Computed values

Li4Al3Ge3O12Br sodalite by r2SCAN meta-GGA => mean vibrational wavenumber of the Li sublattice 346 cm^-1, mean vibrational wavenumber of the Al sublattice 486 cm^-1, mean vibrational wavenumber of the Ge sublattice 303 cm^-1, mean vibrational wavenumber of the O sublattice 498 cm^-1, mean vibrational wavenumber of the Br sublattice 72 cm^-1
monoclinic TiNbO3N in No. 14 by r2SCAN meta-GGA => net spin moment 0.00 Bohr magnetons per atom
tetragonal FeCoPtNi in No. 119, (100) surface, 3.7 Å thin film by r²SCAN+rVV10 (remark: doubtful: it includes the strain energy of another functional's geometry) => γ_surf 2.66 J m⁻²
Ag8Al in I4/mmm, +3% biaxial strain in the (110) plane by r2SCAN meta-GGA => cell length a 8.572 Å, unit-cell edge length c 4.226 Å, density 9.547 g/cm^3, nearest-neighbor distance averaged over all atoms 2.822 Å, d_min(Al–first shell) 2.828 Å, largest Al–ligand distance in the first coordination shell 2.969 Å
tetragonal SrLaAuZn in No. 99 by r2SCAN meta-GGA => occupation n_3d per Zn atom 10, occupied Zn 3d band center relative to the Fermi level -7.24 eV
rhombohedral CsInH in No. 166 by r²SCAN+rVV10 => interband part of Im ε(ω) at a photon energy of 3 eV 5.6, interband part of Im ε(ω) at a photon energy of 5 eV 4.4
monoclinic Mg3Ta2O8 in No. 15 by HSE06 hybrid DFT => optical dielectric constant 3.30, index of refraction (n) 1.82, refractive index anisotropy (Δn) 0.082, reflectivity below the band gap 0.084, electronic polarizability αe 16.6 Å³ per formula unit
orthorhombic Hf2PbSiO8 in No. 35 by DFT (PBEsol) => volume per atom 11.5 Å3/atom
cubic Cs2NaAgF6 in No. 225 by r2SCAN meta-GGA => volume per atom 17.3 Å3/atom
hexagonal U2Co3Ge in No. 194 by r2SCAN meta-GGA => mean imaginary relative permittivity ε″ due to interband transitions in the 800–2500 nm range 46.3, average 700–1350 nm optical absorption per particle volume for a small spherical nanoparticle in water 2.8 μm² per μm³, average 400–700 nm optical absorption per particle volume for a small spherical nanoparticle in water 9.6 μm² per μm³
monoclinic ordered CuGaSe0.5Te1.5 in No. 8 by r2SCAN meta-GGA => energy difference ΔE with respect to the C2 ordered configuration 28.86 meV per atom
Sr5Pt2Au2 in Cmce by r2SCAN meta-GGA => ΔHf -0.80 eV/atom
orthorhombic TaNbSi in No. 69 by DFT-LDA => ΔHf -0.60 eV/atom
Fe3InSn5 in P6/mmm by r2SCAN meta-GGA => Fermi-level DOS including spin-orbit effects 0.39 per eV per atom
tetragonal Zr7Pd3 in No. 123, (111) surface by r2SCAN meta-GGA => electron work function 3.69 eV
spinel AgIn5S8 by HSE06 with spin-orbit coupling => calculated band-gap energy 0.94 eV; vs expt.: AgIn5S8 (alloy, Fd-3m): band gap = 1.79 eV (300 K, optical absorption edge)
monoclinic BiP5 in No. 11, n-type carriers by r²SCAN + spin-orbit coupling (remark: The undoped crystal's own electrons and holes change the coefficient by 10 μV/K or more up to 10²⁰ per cm³ at 300 K, up to 10²⁰ at 600 K and up to 10²¹ at 900 K, and the second set's often at heavier doping and lower temperature too. Those values hang on the overlap, and on giving electrons and holes the same relaxation time. r2SCAN can close a real gap. HSE06 gives these bands no gap) => maximum power factor per unit relaxation time (PF/τ) at 300 K 3.9 ×10¹⁰ W/(m K² s), maximum power factor per unit relaxation time (PF/τ) at 600 K 13 ×10¹⁰ W/(m K² s), maximum power factor per unit relaxation time (PF/τ) at 900 K 19 ×10¹⁰ W/(m K² s)
La5YAu4Cd2 in I4mm by r2SCAN meta-GGA => lowest zone-center optical phonon frequency (negative if imaginary) 17.94 cm^-1
rhombohedral MgPb4S2Se3 in No. 160, (11-20) surface, 8.3 Å thin film by PET-OMat-S (machine-learned potential) (remark: doubtful: the cells may differ in a second way, such as a distortion that only some of them made, so their differences needn't come from the stated change) => γ_surf 0.21 J m⁻²
tetragonal KCd2InTe4 in No. 121 by r²SCAN+D3(BJ)-ATM => average electron effective mass 0.13 m_0
orthorhombic YMoN3 in No. 63 by r2SCAN meta-GGA => occupation n_4d per Y atom 1.3, occupied Y 4d band centre relative to the VBM -3.46 eV, occupation n_4d per Mo atom 3.8, occupied Mo 4d band centre relative to the VBM -4.41 eV, occupation n_2p per N atom 4.0, occupied N 2p band centre relative to the VBM -3.06 eV
tetragonal Mg6AuGa in No. 139 by optB86b-vdW => ΔHf -0.19 eV/atom
tetragonal Nb5CrRu4 in No. 123 by r2SCAN meta-GGA => ΔHf -0.20 eV/atom
Pt4Zn4Ga3 in Immm by r2SCAN meta-GGA => density of states at the Fermi level 0.37 per eV per atom
monoclinic Cs3Bi2 in No. 15 by r²SCAN+rVV10 => bulk-to-shear modulus ratio 2.53, longitudinal sound velocity 1.87 km s⁻¹, shear sound velocity 0.95 km s⁻¹, average elastic wave velocity vm 1.07 km s⁻¹, T_Debye 86 K, minimum lattice thermal conductivity κ_min 0.15 W/m·K
F-43m GaN (110)/F-43m CuCl (110) interface by r²SCAN+rVV10 => work of separation 1.31 J m⁻², shortest interatomic distance across the interface 1.89 Å, interfacial dipole shift -0.462 eV
tetragonal MgRuGa5 in No. 123 by r2SCAN meta-GGA => zz component of the Mg electric-field-gradient tensor in its principal axis system -1.67 ×10²¹ V/m², η of the EFG at Mg 0.00, absolute value of the nuclear quadrupole coupling constant of magnesium 8.05 MHz, frequency of the uppermost Mg NQR line 2.41 MHz, zz component of the Ru electric-field-gradient tensor in its principal axis system 5.22 ×10²¹ V/m², η of the EFG at Ru 0.00
monoclinic Ga2Hf2O7 in No. 12 by DFT (PBEsol) (remark: without LO-TO splitting) => highest Γ-point phonon frequency 789 cm^-1
monoclinic SnPtS2TeSe in No. 12 by rVV10 => lowest zone-center optical phonon frequency (negative if imaginary) 60.74 cm^-1
Ti5CoZn4 in P4/mmm by r2SCAN meta-GGA => normalized volume derivative of the magnetic moment, (V/M)(dM/dV) 1.14, incompressibility K 121 GPa
monoclinic Co5Rh in No. 12 by r2SCAN meta-GGA => Rh local moment 0.87 μB
Sr2PbO4-type dicadmium stannate by r2SCAN meta-GGA (remark: without LO-TO splitting) => highest Γ-point phonon frequency 611 cm^-1